| compound | space group | system | method | remark | result | experimental value |
|---|---|---|---|---|---|---|
| Ir3Si | I4/mcm | - | DFT (r2SCAN) | - | volume 13.7 Å³ per atom | - |
| AgLi | R-3m | - | DFT-PBEsol | - | elastic constant C33 100.7 GPa; elastic constant C44 13.59 GPa; highest zone-centre vibration of the computed cell 374.5 cm⁻¹; Poisson's ratio (Hill average) 0.382; longitudinal speed of sound in a polycrystal 3.244 km/s; transverse speed of sound in a polycrystal 1.420 km/s | - |
| zinc-blende ZnS | - | external pressure of 3 GPa | AM05 | - | mean electron effective mass 0.18 electron masses | ZnS (zincblende, F-43m) at ambient pressure: electron mass 0.34 m_e (average mass at zone centre) |
| Zr3Si | Pm-3m | constrained to the Zr3Al lattice | DFT-PBE | - | calculated band gap 0.00 eV | unstrained Zr3Si (Ti3P type, P42/n): band gap 0 eV (a metal, no gap) |
| CuPdH | P2_13 | - | DFT (r2SCAN) | - | volume 9.9 Å³ per atom | - |
| La2GeI2 | R-3m | - | r2SCAN+rVV10 | - | volume 37.5 Å³ per atom | volume 37.51 Å³/atom (diffraction) |
| GaSb:Zn (N_Zn = 10^18.77 cm⁻³, T_growth = 520 °C, anion share = 0.5) | - | - | HSE (33% exact exchange) defect energies in mass action | - | log10 of the holes per cm³ 18.77; log10 of the solubility per cm³ 20.37; supersaturation -0.654 eV | - |
| InGa2Se3 | Cm | - | DFT (r2SCAN) | - | mean electron effective mass 0.16 electron masses | - |
| CrPCl | P3m1 | sheet, 1 layer | DFT (LDA) | - | cleavage energy 0.40 J/m² | - |
| TaPa3 | Pm-3m | - | DFT-PBE | - | formation energy 0.22 eV per atom | - |
| BaBiCl | I4/mmm | - | r2SCAN+rVV10 | - | net magnetic moment 0.00 μB per atom | - |
| Th3Gd4O12 | P-1 | - | DFT (r2SCAN) | - | calculated least direct gap 4.01 eV | - |
| A15 Nb3Ga | Pm-3n | - | DFT (r2SCAN) | - | density of states within about 0.2 eV of the Fermi level 1.372 states/eV per atom | - |
| AlP | P4_2/mnm | - | DFT-PBEsol | - | rise of pressure for each kelvin at fixed volume and 300 K by PBEsol 0.58 MPa/K; absolute value of the mean linear thermal expansion at 300 K by PBEsol 2.5 10⁻⁶/K | - |
| ScRbS2 | R-3m | - | DFT-PBEsol | - | density 3.438 g/cm³; mean distance to the nearest neighbour 2.754 Å; lattice constant a 3.807 Å; lattice constant c 22.46 Å; mean distance from the Rb site to its 6 nearest neighbours 3.226 Å | a = 3.83 Å (single crystal, single-crystal X-ray diffraction) |
| TaHf2C3 | P-3m1 | - | PET-OMat-S (machine-learned potential) | - | lowest optical phonon at the zone centre (negative if imaginary) 103.0 cm⁻¹ | - |
| Al2PdRu | Fm-3m | - | DFT (r2SCAN) | - | volume 13.5 Å³ per atom | - |
| Mn6Cs5Sb4As2 | I4/mmm | - | DFT-PBE | - | density 4.28 g/cm³; energy above competing phases 107 meV/atom; cohesive energy 2.79 eV/atom; states at Fermi level 0.46 per eV per atom | - |
| ordered Hf0.25Ti0.75Si0.75Ge0.25 | Pm | (010) in-plane biaxial strain of +2.4% | DFT-PBE | - | calculated band gap 0.00 eV | - |
| LiNb(BO3)2 | R-3 | - | hybrid DFT (HSE06) | - | calculated least direct gap 5.06 eV; density 3.63 g/cm³; energy above competing phases 80 meV/atom | - |
| Tc2AcNaO6 | Pmn2_1 | - | r2SCAN+rVV10 | - | net magnetic moment 0.00 μB per atom | - |
| NaLiSi2C4 | P3m1 | - | DFT (r2SCAN) | - | density 1.68 g/cm³; energy above competing phases 478 meV/atom; cohesive energy 5.00 eV/atom | - |
| In2CuNi3 | P-6m2 | - | MACE-MPA-0 (machine-learned potential) | - | bulk modulus 95 GPa | - |
| Tm2LiAsS2 | P-3m1 | - | DFT (r2SCAN) | - | density 6.37 g/cm³; energy above competing phases 18 meV/atom | - |
| LuCu4Be | R3m | - | DFT (r2SCAN) | - | density 9.27 g/cm³; energy above competing phases 13 meV/atom; cohesive energy 4.15 eV/atom; states at Fermi level 0.39 per eV per atom | - |
| IrAl3 | P63/mmc | - | DFT (r2SCAN) | - | volume 15.3 Å³ per atom | - |
| alpha-Al2O3 | R-3c | - | a calculation of effective masses (r2SCAN on HSE06's structure, without spin-orbit coupling) | - | mean hole mass 3.39 mₑ; density-of-states mass of the electrons 0.40 mₑ; electron mass in the lightest direction 0.39 mₑ; electron mass in the heaviest direction 0.42 mₑ; electrons' distance to the next band at their edge 2.98 eV; density-of-states mass of the holes 5.68 mₑ | - |
| rock-salt LiBr | Fm-3m | - | DFT-PBEsol | - | shear modulus (Hill average) 19.18 GPa; Young's modulus (Hill average) 47.14 GPa; elastic constant C11 53.18 GPa; elastic constant C12 16.95 GPa; elastic constant C44 19.92 GPa | shear modulus 15.06 GPa (rock salt, 295 K, Hill average of single-crystal elastic constants, ultrasonic pulse), Young's modulus 37.67 GPa (NaCl structure, polycrystal, 298 K, Voigt-Reuss-Hill average of single-crystal constants, from single-crystal elastic constants), C11 39.4 GPa (single crystal, 298 K), C12 18.7 GPa (rocksalt), C44 19.1 GPa (single crystal, 298 K) |
| Li6SrON2 | R3m | - | DFT (r2SCAN) | - | volume 10.2 Å³ per atom | - |
| InCuY | P-62m | - | DFT (r2SCAN) | - | net magnetic moment 0.00 μB per atom | - |
| ZnPbS2 | P6_3mc | Pb-site Bi (Bi(Pb)), 1/8 substitution | DFT (LDA) | doubtful: it includes the strain energy of another functional's geometry | substitution energy 0.97 eV | - |
| U8O19 | P63/mcm | - | r2SCAN+U | - | density 8.94 g/cm³; energy above competing phases 9 meV/atom | U8O19 (monoclinic): density 11.34 g/cm³ |